DFT results

r2SCAN+rVV10 predicts that Li3CeY2Te6 (C2/m) has a magnetisation of 0.033 T.

RPA@PBEsol gives FeAlGe (iron aluminum germanide) (I4mm) (remark: doubtful: it includes the strain energy of another functional's geometry) an energy relative to the P4/nmm structure of 70.95 meV/atom.

r²SCAN predicts that C on O's site next to S on O's site in α-quartz SiO2 (P3221) (remark: C_O–S_O(-1) has rearranged away from the named sites) has a binding energy (positive if they attract) (C_O(-1) + S_O(0) → C_O–S_O(-1)) of 0.93 eV.

r²SCAN predicts that the Ir-Au-Zn compound IrAu5Zn6 (C2/m) has a colour CIELAB (L*) of 84, a colour CIELAB (a*) of 3, a colour CIELAB (b*) of 7 and a colour CIELAB (C*) of 8.

MACE-MPA-0+D3(BJ) (machine-learned potential) predicts that MgPSe3 (R-3) has an energy of formation of -0.65 eV/atom.

r²SCAN predicts that the Ru-Pd-Ga compound RuPdGa2 (P4/mmm) has a permittivity at 633 nm (ε1) of 0.14 and a permittivity at 633 nm (ε2) of 16.

r²SCAN predicts that the (210) antiperovskite Ca3SnO surface (Pm-3m) (a half-occupied layer of CaSn termination above Ca2O) has an outer atoms move out from slab middle (Ca) of -0.29 Å and an outer atoms move out from slab middle (Sn) of -0.19 Å.

PBEsol+DMFT predicts that a (10-11) slab of Co-Ni compound CoNi (R-3m) (8.5 Å thin film) has a computed band gap of 0.00 eV.

r²SCAN predicts that a (001) slab of Fe2Co4GaSi (iron cobalt gallium silicide) (P4/mmm) has a work function of 4.15 eV.

optB88-vdW gives the Y-Cu compound YCu (Cmcm) a density of states within about 0.2 eV of the Fermi level of 0.851 states/eV per atom and a mean Fermi velocity of 3.165 10⁵ m/s.

r2SCAN+U gives Sr2ZnCoO4 (P21/m) a density of 5.49 g/cm³ and an energy above competing phases of 2 meV/atom.

r²SCAN gives the Pd-Cu-Ag compound PdCuAg (Cmcm) a bulk modulus of 142 GPa.

r2SCAN+U gives Ni2TiO4 (nickel orthotitanate) (Cmmm) a largest altermagnetic splitting of 0.40 eV, a mean altermagnetic splitting of 0.076 eV and a lead of the best altermagnetic order over the best other of 0.0 meV per magnetic atom.

Boltzmann equation in r2SCAN gives MgCo2O4 (P4122) (remark: without scattering by spins) a ratio of the best direction's lattice thermal conductivity to the worst's at 300 K by the Boltzmann equation in r2SCAN of 1.05, a lattice thermal conductivity in its worst direction at 300 K by the Boltzmann equation in r2SCAN of 30.45 W/(m K) and a mean lattice thermal conductivity at 300 K by the Boltzmann equation in r2SCAN of 31.00 W/(m K).

r²SCAN predicts that CoRhTiSe4 (cobalt rhodium titanium selenide) (Cm) has an energy above hull of 12 meV/atom, a cohesive energy of 4.35 eV/atom and a density of 6.67 g/cm³.

r²SCAN predicts that the Sr-Y-Pt-Ga compound Sr2YPt4Ga3 (P-4m2) has a plasma frequency of 3.76 eV, a rms Fermi velocity of 4.59 ×10⁵ m/s, a resistivity times mean free path of 17.0 ×10⁻¹⁶ Ω m², a lowest plasma frequency of 2.43 eV, a highest plasma frequency of 4.27 eV and a resistivity times mean free path along best axis of 13.4 ×10⁻¹⁶ Ω m².

r2SCAN+U predicts that MnTe2O5 (P42/nbc) has a mean on site force constant (Mn) of 128 N/m, a mean on site force constant (Te) of 427 N/m and a mean on site force constant (O) of 203 N/m.

r2SCAN with HSE06 band edges predicts that an yttrium-on-barium antisite defect in Ba3Y2O6 (barium yttrium oxide) (I4/mmm) (Wyckoff position 2a at (0, 0, 0), chemical potentials most favourable to the defect) (remark: further charges may be stable) has a formation energy with Fermi level at valence band top (charge +1) of -2.99 eV.

LDA predicts that HfO2 (Pca21) has a computed widest gap near the Fermi level of 4.199 eV and a computed gap between filled and empty levels of 4.199 eV. Experimentally, HfO2 (monoclinic, P21/c) has a band gap of 5.54 eV (single crystal, optical measurement quoted from earlier work).

r2SCAN+SOC gives valence-band holes in K2AlF5 (dipotassium pentafluoroaluminate) (P4/mmm) (remark: The holes are so heavy that they may hop rather than move in bands, which the calculation assumes) a highest power factor over relaxation time (300 K) of 9.7 ×10¹⁰ W/(m K² s), a highest power factor over relaxation time (600 K) of 9.8 ×10¹⁰ W/(m K² s) and a highest power factor over relaxation time (900 K) of 8.5 ×10¹⁰ W/(m K² s).

r²SCAN gives SrPt8P2 (strontium platinum phosphide) (C2/m) an elastic constant (C46) of -3.6 GPa.

r2SCAN+D3(BJ) predicts that S (elemental sulfur) (Cmme) has a volume of 24.2 Å³/atom. As measured, S (Fddd) has a volume of 25.32 Å³/atom (diffraction).

r2SCAN+rVV10 gives Ba2AuP (barium gold phosphide) (R3m) a shear modulus of 14.3 GPa, a Young's modulus of 36.9 GPa, a Poisson ratio of 0.29, a density of 5.81 g/cm³, a hydrostatic bulk modulus of 29.3 GPa and a universal anisotropy index of 0.31.

MS2 gives MgCu2-type lanthanum dialuminide an energy of formation of -0.53 eV/atom. Experimentally, it has a formation enthalpy of -36.1 kcal/mol, or -0.522 eV/atom (298 K).